| crystal | symmetry | functional | Sommerfeld coefficient γ, with spin-orbit coupling [mJ/(mol K²)] | lab value |
|---|---|---|---|---|
| BaPtSb | P6̄m2 | PBEsol with the coupling to phonons, with spin-orbit coupling | 10.06 | Sommerfeld coefficient = 6.87 mJ/(mol K²) (by heat capacity, on single crystals) |